Computed values

* monoclinic C4H8ClNO2S (P2_1/c): r²SCAN+rVV10 magnitude of e²qQ/h at the S site 44.3 MHz, max. NQR freq. (S) 23.5 MHz, Cl-site Vzz 1.60 ×10²¹ V/m², asymmetry parameter of the electric field gradient at Cl 0.95, magnitude of e²qQ/h at the Cl site 3.16 MHz, max. NQR freq. (Cl) 1.80 MHz
* monoclinic Tl2Ca3Cl8 (C2/m): r²SCAN+rVV10 shifted to the HSE06 gap static refractive index n(0) 1.73, electronic part of the relative permittivity (εel) 3.01, n at 589 nm 1.77, long-wavelength birefringence 0.017, birefringence (λ = 589 nm) 0.019, νd 32
* orthorhombic Cs2P2Se6 (Immm): r²SCAN+rVV10 density-of-states mass of conduction electrons 2.8 m₀, conduction-band effective DOS at room temperature 1.2e+20 cm^-3, spacing of the two lowest CBs 0.36 eV, effective mass of a hole (m*h) 1.0 m₀, m*_DOS,h 2.9 m₀, Nv at room temperature 1.3e+20 cm^-3
* hexagonal Ti2Ta (P6/mmm): r2SCAN L* value 81, colour parameter a* 1, colour coordinate b* 4, C* (CIELAB color) 4
* monoclinic Ag4Ni5 (C2/m): PBEsol density of states within about 0.4 eV of the Fermi energy 1.212 states/eV per atom, spin polarisation in the vicinity of the Fermi level -44.05 %, highest spin magnetic moment among all atomic sites 0.495 μB
* Na2Ti3Cl8 (C2/m): r²SCAN+U net magnetization 0.2 μ_B/atom
* CaAuSi2 (P21/m): r2SCAN unscreened plasma energy of the conduction electrons 3.57 eV, unscreened plasma energy (minimum over polarisation directions) 2.06 eV, lowest bulk plasmon energy 13.92 eV, solar absorptivity of the opaque material 51 %, visible light transmittance of a 10 nm film 21 %, width of the hyperbolic region 0.47 eV
* ZrCuIn (P-62m): r2SCAN interband imaginary permittivity ε″ at 3 eV 12, interband imaginary permittivity ε″ at 5 eV 12
* orthorhombic Pd2PtB (Imm2): r2SCAN interband imaginary permittivity ε″ at 3 eV 11, interband imaginary permittivity ε″ at 5 eV 6.1
* B19 TiPd, -1% uniaxial strain along [001]: HSE06 atomic volume 15 Å³/atom; vs measured: unstrained TiPd (Pm-3m): volume = 16.08 Å³/atom (diffraction)
* tetragonal LiSrN (P4_2/mmc), at 300 K: r2SCAN phonon frequency below which 50% of the heat is carried for a grain size of 100 nm 98 cm^-1, phonon frequency below which 90% of the heat is carried for a grain size of 100 nm 308 cm^-1
* tetragonal LaPt2Al2 (I4/mmm): r2SCAN R(450 nm) 38 %, R(550 nm) 58 %, R(633 nm) 70 %, R(650 nm) 71 %
* tetragonal ordered InAs0.8Sb0.2 (I-4), +2.4% shear strain between [001] and [110]: PET-OMat-S (machine-learned potential) (remark: without LO-TO splitting) maximum zone-center phonon frequency (no LO-TO splitting) 205 cm^-1
* trigonal ordered Hf0.5Zr1.5CS (P3m1): r2SCAN interband imaginary permittivity ε″ at 0.5 eV 45, interband imaginary permittivity ε″ at 0.75 eV 41, interband imaginary permittivity ε″ at 1 eV 36, interband imaginary permittivity ε″ at 1.25 eV 30, interband imaginary permittivity ε″ at 1.5 eV 22, interband imaginary permittivity ε″ at 2 eV 10
* Ti6TaSiC4 (P-6m2), neutral C vacancy (site 1 of 2), 48-atom cell: LDA density of states within about 0.4 eV of the Fermi energy 0.518 states/eV per atom
* wurtzite GaN (P63mc), +2.4% uniaxial strain along [11-20]: G0W0+BSE real part of the complex refractive index at 589 nm with excitonic effects 2.545; vs measured: unstrained GaN (wurtzite, P63mc): refractive index = 2.4 (at 555 nm, 300 K)
* Mg2Zr3O8 (C2/m): CAM-B3LYP calculated max. energy gap near EF 8.707 eV, calculated highest occupied to lowest unoccupied eigenvalue gap 8.707 eV
* trigonal Ba3SrCo2O9 (P-3m1): PET-OMat-S (machine-learned potential) bulk modulus B 81 GPa
* tetragonal LaYIn2O6 (P4/mmm): PBEsol effective mass of electrons 0.65 m₀
* hexagonal TaZnPd6 (P-6m2): r2SCAN atomic volume 15 Å³/atom
* monoclinic RbAgYCl5 (C2/c): HSE06 calculated energy gap 4.9 eV
* orthorhombic Ba4GaTaO8 (Cmmm): r2SCAN highest polar longitudinal optical phonon frequency 621 cm^-1
* hexagonal Zr3Ti3Al2Si (P-62m): PET-OMAD-S (machine-learned potential) atomic volume 18 Å³/atom
* trigonal CaBe2P2 (P-3m1): r2SCAN frequency of the highest phonon mode 569 cm^-1, ωLO,max at Γ 569 cm^-1, average phonon frequency 321 cm^-1, first-moment Debye temperature 616 K, maximum phonon gap 34 cm^-1, zero-point vibrational energy 59.7 meV/atom
* tetragonal Sc3MgZn4 (I4/mmm): r2SCAN unscreened plasma frequency 3.42 eV, rms Fermi velocity ⟨v_F²⟩^(1/2) 4.56 ×10⁵ m/s, ρ·λ 21.2 ×10⁻¹⁶ Ω m², minimum plasma energy ħω_p 3.34 eV, max. plasma freq. 3.58 eV, ρλ product along the best axis 18.3 ×10⁻¹⁶ Ω m²
* BBr3 (P63/m): HSE06 calculated direct gap Eg^dir 5.18 eV, calculated Eg^SOC 4.78 eV
* monoclinic Ag2AlO(BO3) (P2_1): r2SCAN crystal density 4.93 g/cm3, decomposition energy ΔEd (compound minus competing phases) 91 meV/atom, atomization energy per atom 5.20 eV atom⁻¹
* monoclinic La3Pt3Ga (C2/m): r2SCAN Ga-site Vzz 5.65 ×10²¹ V/m², asymmetry parameter of the electric field gradient at Ga 0.27, magnitude of e²qQ/h at the Ga site 23.4 MHz, max. NQR freq. (Ga) 11.8 MHz
* orthorhombic LaMg7Zn5 (Imm2): r2SCAN (remark: metallic, and in good metals electrons carry most of the heat) Wiedemann–Franz electronic thermal conductivity at room temperature 52 W/(m K), B/G 1.36, vl 5.13 km/s, S-wave velocity VS 3.12 km/s, average elastic wave velocity vm 3.45 km/s, Debye temperature (ΘD) 381 K, κ_min 0.87 W/(m K)
* MgTaCo4 (F-43m): r2SCAN Mg-site Vzz 0.00 ×10²¹ V/m², Ta-site Vzz 0.00 ×10²¹ V/m², Co-site Vzz -4.51 ×10²¹ V/m², asymmetry parameter of the electric field gradient at Co 0.00, magnitude of e²qQ/h at the Co site 45.8 MHz, max. NQR freq. (Co) 9.82 MHz
* monoclinic Pa2I8Cl (C2/m): r²SCAN+rVV10 energy above the hull (EAH) 72 meV/atom, atomization energy per atom 3.56 eV atom⁻¹, crystal density 4.61 g/cm3, ΔHf (incl. SOC) -1.140 eV atom⁻¹
* glassy (Al2O3)0.324(SiO2)0.561(Sc2O3)0.115: a learned potential density (d) 2.723 g/cm3, atomic density 77.003 atoms/nm³, mean coordination of the cations 4.416